{"compound": "Ti2NbCoIr2Al6", "space_group": "Amm2", "method": "r²SCAN", "mass density [g/cc]": 7.567, "average nearest-neighbor distance ⟨dNN⟩ [angstrom]": 2.585, "cell parameter a [angstrom]": 6.947, "unit cell dimension b [angstrom]": 4.089, "cell length c [angstrom]": 12.27, "Ti–neighbour distance averaged over the 12 closest atoms [angstrom]": 2.852}
{"compound": "ordered Cs1.5K0.5TeCl4I2", "space_group": "P-4m2, tetragonal", "method": "r²SCAN", "mass density [g/cc]": 3.696, "average nearest-neighbor distance ⟨dNN⟩ [angstrom]": 2.934, "cell parameter a [angstrom]": 7.903, "cell length c [angstrom]": 10.68, "Cs–neighbour distance averaged over the 12 closest atoms [angstrom]": 3.908, "K–neighbour distance averaged over the 12 closest atoms [angstrom]": 3.881}
{"compound": "Nb3N4", "space_group": "Pm-3m, cubic", "method": "r²SCAN", "mass density [g/cc]": 7.05, "decomposition energy (negative if stable) [meV atom⁻¹]": 138, "cohesive energy of the solid [eV atom⁻¹]": 6.57, "density of states at the Fermi energy [per eV per atom]": 0.25}
{"compound": "TaNF2", "space_group": "P-6m2, hexagonal", "method": "r²SCAN+rVV10", "mass density [g/cc]": 5.69, "decomposition energy (negative if stable) [meV atom⁻¹]": 164, "cohesive energy of the solid [eV atom⁻¹]": 6.18}
{"compound": "amorphous Al2O3–ZrO2–HfO2 (34.2 mol% Al2O3, 38.9 mol% ZrO2, 26.8 mol% HfO2)", "method": "r²SCAN+rVV10", "remark": "a learned potential made the glass", "ρ [g/cc]": 5.383, "Young modulus [GPa]": 152.790, "average cation coordination": 5.406, "average nearest-neighbor bond length [angstrom]": 1.986, "formation energy [eV atom⁻¹]": -3.453}
{"compound": "Heusler Co2FeGe", "space_group": "Fm-3m, cubic", "method": "r²SCAN", "mass density [g/cc]": 8.83, "decomposition energy (negative if stable) [meV atom⁻¹]": -23, "cohesive energy of the solid [eV atom⁻¹]": 4.69, "density of states at the Fermi energy [per eV per atom]": 0.15}
{"compound": "alpha-copper(II) orthoarsenate", "space_group": "P21/c, monoclinic", "method": "r²SCAN+U", "mass density [g/cc]": 5.24, "decomposition energy (negative if stable) [meV atom⁻¹]": -20, "measured": "density 5.18 g/cm³ (lammerite)"}
{"compound": "vacancy-ordered double perovskite Cs2TeBr6", "space_group": "Fm-3m", "method": "HSE06", "mass density [g/cc]": 4.104, "average nearest-neighbor distance ⟨dNN⟩ [angstrom]": 2.985, "cell parameter a [angstrom]": 11.22, "average distance from the Br site to its first coordination shell [angstrom]": 2.704, "measured": "a = 10.888 Å"}